Compound & Symmetry & Case & measured & Method & Remark & Result \\
\hline
K2NiF4-type Ba2SnO4 & - & Ba on the Sn site & - & r2SCAN with HSE06 band edges & - & double acceptor level (1-/2-) above E_v 2.33 eV; double acceptor level (1-/2-) below E_c 2.04 eV \\
USn3 & Pm-3m & - & - & r2SCAN & - & elastic tensor component C11 95.7 GPa; elastic tensor component C12 49.3 GPa; elastic tensor component C44 36.0 GPa \\
GeSi2 & I4_1/amd, no. 141 & +2% uniaxial deformation along [100] & - & r2SCAN & - & lowest zone-centre optic mode frequency (negative when imaginary) 100.7 cm^-1; orientation-averaged phonon thermal conductivity at room temperature 67.65 W m⁻¹ K⁻¹; κ_lat ⊥ c at room temperature 78.19 W m⁻¹ K⁻¹; orientation-averaged phonon thermal conductivity at room temperature for isotopically pure material 79.67 W m⁻¹ K⁻¹ \\
manganoquadratite (AgMnAsS3) & - & - & - & r2SCAN & - & CBM effective mass 0.56 m0 \\
NaHgCdF6 & Pc, no. 7 & - & - & r2SCAN shifted to the HSE06 gap & - & long-wavelength refractive index 1.89; high-frequency relative permittivity 3.56; index of refraction n for 589 nm light 2.34; optical birefringence (λ → ∞) 0.158; double refraction for 589 nm light 0.478; photon energy at which the direct absorption coefficient reaches 1 μm⁻¹ 1.88 eV \\
Hf2Si on 4H-SiC(000-1) & - & - & - & r2SCAN & - & interface energy per unit area 1.76 J/m^2 \\
kappa-phase Hf9Mo4Ge & - & - & - & r2SCAN & - & Hf 5d projected DOS at the Fermi level (states/eV per Hf atom) 0.52; Mo 4d projected DOS at the Fermi level (states/eV per Mo atom) 0.52; Ge 4s projected DOS at the Fermi level (states/eV per Ge atom) 0.016; Ge 4p projected DOS at the Fermi level (states/eV per Ge atom) 0.20 \\
melt-quenched amorphous 39.6Ta2O5·31.3SiO2·9.7Al2O3·19.4TiO2 & - & - & - & r2SCAN+rVV10 & a learned potential made the glass & dens. 5.63 g cm⁻³ \\
Tl2Te3 & C2/c, no. 15 & - & - & r2SCAN & - & net magnetization 0.0 μB per atom \\
SrHfZrIr2 & I-4m2 & - & - & r2SCAN & - & atomic volume 23 A^3/atom \\
Y2Pt4GeSi3 & P-4m2 & - & - & r2SCAN & - & elastic tensor component C11 230 GPa; elastic tensor component C12 98.1 GPa; elastic tensor component C13 147 GPa; elastic tensor component C33 231 GPa; elastic tensor component C44 63.5 GPa; elastic tensor component C66 15.0 GPa \\
CaRh6Sb3As & P-6m2, no. 187 & - & - & r2SCAN & - & imaginary part of the dielectric constant due to interband transitions at 3 eV 13; imaginary part of the dielectric constant due to interband transitions at 5 eV 8.2 \\
La2Al & Pnma, no. 62 & - & - & r2SCAN & - & mass per unit volume 5.486 g cm⁻³; mean nearest-neighbor separation 3.213 Å; lattice constant a 6.880 Å; cell length b 5.383 Å; lattice constant c 9.964 Å; ⟨d⟩ from the Al site to its 7 NNs 3.269 Å \\
C15 TaV2 & Fd-3m, no. 227 & - & volume 15.29 Å³/atom (diffraction) & LDA & - & atomic volume 14 A^3/atom \\
Cu3ScTe4 & P-43m & - & - & r2SCAN+rVV10 & - & Cu-site V_zz -0.43 ×10²¹ V/m²; Cu-site field-gradient asymmetry parameter 0.00; magnitude of C_Q(Cu) 2.27 MHz; highest pure quadrupole resonance frequency of copper 1.13 MHz; Sc-site V_zz 0.00 ×10²¹ V/m²; Te-site V_zz -21.6 ×10²¹ V/m² \\
CaGa2P2 & R-3m & - & - & r2SCAN shifted to the HSE06 gap & - & long-wavelength refractive index 3.20; high-frequency relative permittivity 10.3; index of refraction n for 589 nm light 3.77; optical birefringence (λ → ∞) 0.124; double refraction for 589 nm light 0.403; photon energy at which the direct absorption coefficient reaches 1 μm⁻¹ 1.73 eV \\
CrMnAsF & P2/m, no. 10 & - & - & r2SCAN+rVV10 & - & E_f -1.2 eV atom⁻¹ \\
Cs2TeI4 & I4/mmm, no. 139 & - & - & HISS & - & CBM effective mass 0.58 m0 \\
LiTiRhSi & F-43m, no. 216 & - & - & PET-OMAD-S (machine-learned potential) & - & bulk modulus B 153 GPa \\
Cs2RbAsF6 & Fm-3m & - & - & WC & - & lowest zone-centre optic mode frequency (negative when imaginary) -65.09 cm^-1 \\
Sc2FeGeSi & C2/m, no. 12 & - & - & r2SCAN & - & germanium 4p occupation number per atom 3.2; Ge 4p-band center vs. E_F (occupied states) -3.40 eV; silicon 3p occupation number per atom 3.3; Si 3p-band center vs. E_F (occupied states) -2.99 eV \\
Sc2Ni3Cu & P6_3/mmc, no. 194 & - & - & r2SCAN & - & Cu-site field-gradient asymmetry parameter 0.00; magnitude of C_Q(Cu) 19.2 MHz; highest pure quadrupole resonance frequency of copper 9.62 MHz \\
Co2Pt2NiAl5 & Amm2, no. 38 & - & - & r2SCAN & - & atomic volume 13 A^3/atom \\
MgGa2O4 & P4122 & N on O's site, site 8d at 0.26 0.49 0.99, in the growth that favours it most & - & r2SCAN with HSE06 band edges & - & ΔH_f (E_F = E_VBM + E_g/2) 2.54 eV \\
SnTaO3 & C2, no. 5 & - & - & r2SCAN & - & shear elastic modulus 37 GPa; elastic modulus (E) 95 GPa \\
wurtzite CuI & - & - & CuI (zinc blende, F-43m): zone-centre LO phonon 147 cm⁻¹ (190 K, Raman) & r2SCAN+rVV10 and r2SCAN & - & wavenumber of the most intense infrared band 139 cm^-1; integrated IR intensity (strongest peak) 41.1 km/mol; total IR intensity 64.0 km/mol; highest polar LO phonon frequency 156 cm^-1 \\
tetragonal Ca4Sb2O(001)/rhombohedral AlF3(10-14) stack & - & - & - & r2SCAN+rVV10 & - & work per unit area to separate the interface into two free surfaces 0.798 J/m^2; shortest nearest-neighbour distance across the interface 2.20 Å; interface dipole potential step ΔV -2.84 eV \\
Sc3Bi2Se & C2/m, no. 12 & - & - & HISS & - & near-Fermi-level density of states (DOS, window half-width ≈ 0.4 eV) 0.326 states/eV per atom \\
Ba2CuAu & P6_3/mmc, no. 194 & +0.75% uniaxial deformation along [1-100] & - & r2SCAN & - & near-Fermi-level density of states (DOS, window half-width ≈ 0.2 eV) 0.649 states/eV per atom; strain energy 0.228 meV per atom; stress along the uniaxial loading direction (positive for tension) 0.271 GPa \\
FrMg4Sb3 & P4/mmm, no. 123 & - & - & HSE06 & - & calculated direct band gap 1.55 eV; calculated energy gap including spin-orbit interaction 1.20 eV; calculated E_g^dir (with SOC) 1.32 eV \\
SrCoTaO5 & C2/c, no. 15 & - & - & r2SCAN+U & - & pressure coefficient of the band gap dE_g/dP 8.4 meV/GPa; calculated band gap volume deformation potential -0.86 eV; calculated V(∂E_g^dir/∂V) -0.39 eV; d ln μ/d ln V of the magnetic moment μ 0.01; hydrostatic bulk modulus 103 GPa \\
La8NTe3S3 & R-3m, no. 166 & - & - & r2SCAN+rVV10 & - & lanthanum 5d occupation number per atom 2.0; La 5d-band center vs. E_F (occupied states) -2.54 eV; lanthanum 4f occupation number per atom 0.2; La 4f-band center vs. E_F (occupied states) -2.38 eV; nitrogen 2p occupation number per atom 3.9; N 2p-band center vs. E_F (occupied states) -3.28 eV \\